composition	cell volume (experimental) [Å³]
AlPO4 (α-quartz structure, P3121, 18 atoms per cell, 173 K, diffraction)	229.5
AgHgAsS3 (Cc, 24 atoms per cell, diffraction)	524.6